1. Ta2Sb2S7 (Imm2, no. 44), interstitial H atom: r²SCAN+rVV10 with HSE06 band edges (remark: further charges may be stable) charge-state transition level (+/−) referenced to the VBM 0.57 eV, charge-state transition level (+/−) under the CBM 0.08 eV
2. Ca3PtIn3Ge2 (P-62m): r2SCAN ε2^inter(3 eV) 13, ε2^inter(5 eV) 5.9
3. ZnIn2Te2Se2 (P1, no. 1), T/K = 600: r²SCAN+rVV10 upper cut-off frequency enclosing 50% of the integrated spectral thermal conductivity κ(ω) 29 1/cm, upper cut-off frequency enclosing 90% of the integrated spectral thermal conductivity κ(ω) 56 1/cm
4. beta-Al2TiO5 (Cmcm, no. 63), +2% uniaxial deformation along [001], cell otherwise fixed: PBEsol (remark: without LO-TO splitting) highest Γ-point phonon frequency 855 1/cm
5. ordered Mg0.125Zn0.875O (Cm, no. 8), T/K = 600: r2SCAN heat-carrier mean free path (median) 62 nm, v_median of heat-carrying phonons 2.7 km/s, median phonon scattering time for heat-carrying modes 19 ps
6. Cu3VSeS3 (R3m, no. 160): r2SCAN r2SCAN band gap without spin-orbit coupling 1.11 eV
7. Tl2Ni(H2P2O7)2·2H2O (P-1): r²SCAN+U+rVV10 maximum phonon frequency 3436 1/cm, highest longitudinal-optic mode frequency at the Brillouin zone centre 3436 1/cm, first moment of the normalized phonon density of states 766 1/cm, Debye characteristic temperature from the first moment of the phonon spectrum 1469 K, largest phonon band gap 855 1/cm, ZPE 142.4 meV/atom
8. MgPt3(SO4)6 (R3, no. 146): r2SCAN u_rms,∥c(O, 298 K) 0.119 angstrom, u_rms,⊥c(O, 298 K) 0.111 angstrom
9. InAsSe3 (C2/m, no. 12): r²SCAN+rVV10 modulus of rigidity (G) 6.9 GPa, elastic modulus (E) 18.6 GPa, Poisson's ratio 0.35, theoretical density 4.83 g/cm3, bulk modulus under hydrostatic loading 16.3 GPa, AU 34
10. ScIr5Al4 (P4/mmm): r2SCAN bulk modulus B 228 GPa
11. Ge(SeO3)2 (Pa-3, no. 205), O vacancy: HSE06 charge-state transition level (2+/+) referenced to the VBM 1.34 eV, charge-state transition level (2+/+) under the CBM 3.75 eV, charge-state transition level (+/0) referenced to the VBM 2.56 eV, charge-state transition level (+/0) under the CBM 2.53 eV, charge-state transition level (0/−) referenced to the VBM 4.74 eV, charge-state transition level (0/−) under the CBM 0.35 eV
12. La2Pd5Ga5 (Pmmm, no. 47): r2SCAN Drude plasma frequency 4.48 eV, rms Fermi velocity ⟨v_F²⟩^(1/2) 5.27 ×10⁵ m/s, interconnect figure of merit ρλ 14.1 ×10⁻¹⁶ Ω m², lowest Drude plasma frequency 4.38 eV, maximum Drude plasma frequency 4.54 eV, ρλ along the most favorable axis 13.4 ×10⁻¹⁶ Ω m²
13. GaSe(0001) [P63/mmc] grown on InGaSb2(112) [P-4m2] [zincblende (110)]: r²SCAN+rVV10 interface separation energy 0.188 J m⁻², minimum distance across the interface d_min 3.75 angstrom, interface dipole potential step ΔV -0.0449 eV
14. bobierrite (Mg3(PO4)2·8H2O): r²SCAN+rVV10 elastic stiffness constant C11 128 GPa, elastic stiffness constant C12 26.1 GPa, elastic stiffness constant C13 43.4 GPa, elastic stiffness constant C22 80.4 GPa, elastic stiffness constant C23 17.3 GPa, elastic stiffness constant C33 127 GPa
15. Ni4PdPt5 (Pmmm, no. 47): r2SCAN magnetization M 0.59 μ_B/atom
16. MgCr2S4 (C2/m, no. 12): HSE06 calculated band gap Eg 2.28 eV
17. Na2MgI2Br2 (Cmmm, no. 65): r²SCAN+rVV10 average atomic basin volume of sodium from Bader analysis 9.7 Å^3, average atomic basin volume of magnesium from Bader analysis 6.4 Å^3, average atomic basin volume of iodine from Bader analysis 51.6 Å^3, average atomic basin volume of bromine from Bader analysis 41.7 Å^3
18. Sc8P3OS3 (R-3m, no. 166): r2SCAN reflectance at a wavelength of 450 nm 32 %, reflectance at a wavelength of 550 nm 30 %, reflectance at a wavelength of 633 nm 36 %, reflectance at a wavelength of 650 nm 39 %
19. CoAu2AgIn (P3m1, no. 156): PET-OMat-S (machine-learned potential) lowest Γ-point phonon frequency excluding acoustic modes (imaginary reported as negative) 56.87 1/cm
20. Mn2(BO3)F (Pnma, no. 62): r²SCAN+U magnetization M 0.00 μ_B/atom
21. Ca2Co (I4/mmm, no. 139): r2SCAN ΔEf 0.26 eV atom⁻¹
22. Ca4HgCl8 (C2/m, no. 12): r²SCAN+rVV10 energy above the hull (EAH) 53 meV/atom, E_coh 4.08 eV atom⁻¹, theoretical density 2.82 g/cm3, SOC-corrected formation energy -2.532 eV atom⁻¹
23. YTaB4 (P6/mmm, no. 191): r2SCAN V/N 10.3 Å3/atom
24. ScCu6Zn6 (Immm): r2SCAN modulus of rigidity (G) 43.7 GPa, elastic modulus (E) 117 GPa, Poisson's ratio 0.34, theoretical density 7.75 g/cm3, bulk modulus under hydrostatic loading 121 GPa, AU 0.76
25. NbCo4Al (F-43m), Zn substituting for Al, 1 in 4: PBEsol+DMFT largest long-lived d-shell local moment in the paramagnetic state 0.324 μB, largest equal-time local magnetic moment of any d shell 1.756 μB
26. Sc3AuGa2 (P4/mmm, no. 123): optB88-vdW calculated band gap Eg 0.00 eV
27. MgCo5Zn7 (Imm2, no. 44): r2SCAN electronic DOS at the Fermi energy 0.30 per eV per atom
28. ordered Cd0.8Hg0.2S0.6Te0.4 (R3m, no. 160): r2SCAN lowest Γ-point phonon frequency excluding acoustic modes (imaginary reported as negative) 19.77 1/cm
29. CrVO3 (R3c, no. 161): HSE06 largest magnitude of the magnetisation integrated over one Cr-centred atomic sphere 2.42 μB, largest magnitude of the magnetisation integrated over one V-centred atomic sphere 1.50 μB
30. KC2O2N5 (P-1, no. 2), (101) surface: r2SCAN surface energy 0.14 J m⁻²
31. AgCd2GaSe4 (I-42m): r²SCAN+rVV10 calculated band gap Eg 0.85 eV; vs observed: AgCd2GaSe4 (Pmn21): band gap = 1.7 eV (293 K, optical absorption edge)
32. Mn2Co3Si (Cmmm, no. 65), -1.5% biaxial strain parallel to (001): SevenNet-0 (machine-learned potential) strain energy 1.431 meV/atom, average in-plane stress (σxx + σyy)/2 (tensile > 0) -1.239 GPa